DFT results

Q: What does PBE give for AlSrSiH (P3m1)?
A: The theoretical electronic band gap is 0.72 eV.
In experiments on it, the band gap is 0.63 eV (powder, optical absorption).

Q: What does DD-r²SCANH with spin-orbit coupling give for ordered Ba0.5Ca0.5CO3 (R-3c)?
A: The theoretical electronic band gap is 8.89 eV.